compound, symmetry, case, method, remark, result, measured
BaPbHf₂O₆, No. 25, "N_{O} center (site 4 of 4), 16.7% N-doped", r²SCAN, doubtful, largest atomic spin magnetic moment 0.568 μB, -
CrPt₃, No. 194, parallel spin alignment, GGA-PBEsol, -, largest atomic spin magnetic moment 2.363 μB; average DOS within approximately ±0.4 eV of the Fermi level 1.286 states/eV per atom; spin polarisation of the electronic states near the Fermi level 53.86 %, "CrPt3 (Pm-3m): ordered moment 2.22 μB (for Cr, 300 K, ordered alloy)"
BaSrCrNbO₆, No. 216, "spin-polarized, FM", GGA-PBEsol, -, largest atomic spin magnetic moment 2.610 μB, -
CeHg, Pm-3m, -, DFT-LDA, -, largest atomic spin magnetic moment 0.889 μB, -
CsRb₂MnO₄, No. 121, at 1.5 GPa, PBEsol+SOC, -, largest atomic spin magnetic moment 1.568 μB; maximum magnitude of the site-projected orbital moment 0.032 μB, -
UPt, No. 63, (001) plane strained biaxially by +3.6%, TM, doubtful: a label or description may not fit the structure that was computed, largest atomic spin magnetic moment 1.566 μB, -
Mn6Al2O, P-3m1, -, HSE12s, -, largest atomic spin magnetic moment 4.140 μB, -
MoVTe₄, No. 187, -, PBEsol+SOC, -, largest atomic spin magnetic moment 0.899 μB; maximum magnitude of the site-projected orbital moment 0.003 μB, -
ErTiSi, No. 129, "+2.4% biaxial strain in (110), no Poisson relaxation", GGA-PBEsol, -, largest atomic spin magnetic moment 2.566 μB; average in-plane stress (tensile positive) 3.705 GPa, "ErTiSi (P4/nmm): ordered moment 8.4 μB (for Er, give or take 0.5, at 2 K, by neutron diffraction, on a powder)"
MgMn₂Se₂Te, No. 44, in the MgZn₂Se₂Te lattice, vdW-DF-C09, -, largest atomic spin magnetic moment 4.495 μB, -
MnHfCl₆, No. 148, -, DFT-LDA, -, largest atomic spin magnetic moment 4.364 μB, -
Li3UO4, I4/mmm, +2% uniaxial strain along [100], HISS, -, largest atomic spin magnetic moment 0.806 μB; energy relative to the unstrained structure 2.529 meV atom⁻¹; uniaxial normal stress (compression negative) 3.774 GPa, -
TiVPtS₆, No. 8, (010) plane strained biaxially by -3%, DFT-LDA, -, largest atomic spin magnetic moment 0.817 μB; energy relative to the unstrained structure 12.61 meV atom⁻¹; average in-plane stress (tensile positive) -4.238 GPa, -
half-Heusler GdPdSb, -, -, GGA-PBEsol, -, largest atomic spin magnetic moment 6.942 μB, -
CrPSe₃, No. 12, -, HSE, -, largest atomic spin magnetic moment 3.183 μB, -
Rb₂VI₅Br, No. 107, -, r²SCAN, -, largest atomic spin magnetic moment 1.318 μB, -
double perovskite Sr₂CoReO₆, -, -, GGA-PBEsol, -, largest atomic spin magnetic moment 2.324 μB, -
MnZnF₄, No. 14, -, PBEsol+SOC, not the ground state, largest atomic spin magnetic moment 4.569 μB; maximum magnitude of the site-projected orbital moment 0.000 μB, -
Cs2KVF7, P4/mbm, -, r²SCAN, -, largest atomic spin magnetic moment 0.960 μB, -
BaMoO3, R-3m, -, HSE, -, largest atomic spin magnetic moment 1.181 μB, -
SrCoF₆, No. 166, -, LDA+U, -, largest atomic spin magnetic moment 3.466 μB, -
Ag₃RuF₇, No. 8, -, B3LYP, -, largest atomic spin magnetic moment 1.617 μB, -
Sc₃FeS₆, No. 148, -, HSE, "doubtful: the run may have ended in a false, metastable or unconverged electronic or spin state", largest atomic spin magnetic moment 3.960 μB, -